DFT results

Crystal  Symmetry  System  observed  Method  Remark  Computed band-gap energy [eV]
CrV2Se6  C2/m, #12  -  -  HSE06  -  0.00
SrPt2ZnAl  I-4m2, #119  -  -  HSE03  -  0.00
Zn2GeO4  I-42m, #121  -  Zn2GeO4 (R-3): band gap = 4.68 eV  HSE06  -  3.97
Y4Sc3  I4/mmm, #139  -  -  LDA  -  0.00
K2PdSb2  Cmcm, #63  -  -  HSE06  -  1.20
TiV2Mo2  Cmcm  -  -  r²SCAN  -  0.00
PbO-type FeTe  -  -  -  r²SCANh  -  1.16
Fr2LiLuI6  Fm-3m, #225  -  -  HSE06  -  4.29
NH4(H2O2)F  Pnma, #62  -  -  HSE06  -  6.35
BaCdPoO  P6_3mc, #186  -  -  HSE06  -  1.56
bismutocolumbite (BiNbO4)  -  start: r²SCAN  band gap = 3.08 eV (powder, diffuse reflectance)  GW (G0W0 from r²SCAN)  -  4.51
Na3Ag3Sb2  R-3m  -  -  evGW0@PBEsol  -  0.59
TeSe2O6  R3, #146  -  -  HSE06  -  2.27
MgGa2SnAs4  I-42m  -  -  r²SCAN0  -  1.92
Nb2RuSi2  C2/m, #12  -  -  HSE06  -  0.00
Cs3AuO  P63/mmc  -  -  HSE06  -  2.44
GdMgFe2O6  P1  -  -  HSE06  -  1.28
CaV(CO3)2  R-3, #148  -  -  HSE06  -  3.80
Ca4TiN4  P-1, #2  -3% uniaxial strain along [001]  -  r²SCANh  -  2.55
Li3La2PuSe6  C2/m, #12  -  -  HSE06  -  2.11
N  P42/mnm  -  N2 (Pa-3): optical gap = 8.5 eV (film, 6 K, VUV absorption)  HSE06  -  9.12
Sr3MoO6  P2_1/c, #14  -  -  r²SCAN  -  2.70
K4MgO3  P-1, #2  -  -  r²SCAN+rVV10  -  3.12
NbV4Mn5  P4/mmm, #123  -  -  HSEsol  -  0.00
K4NdEr3Se8  R-3m, #166  -  -  HSE06  4f levels left out  2.68
Ce5PaN6  C2/m, #12  -  -  HSE06  -  0.00
Sn11TeS24  R-3, #148  -  -  HSE06+D3  -  1.68
BaBiCuS3  Cmcm, #63  -  -  WC  -  1.48
CuCd2GaSe4  I-4, #82  on the lattice of CuCd2GaS4  -  r²SCAN  -  1.04
Sr3MgPd3  Cmcm  -  -  HSE06  -  0.00
ordered Sn0.5Ge0.5Se2  C2/c, #15  two-dimensional (2D) nanosheet, 2 layers  -  HSE12  -  1.19
Rb5NaH6  P-62m, #189  -  -  RS-DDH  -  5.04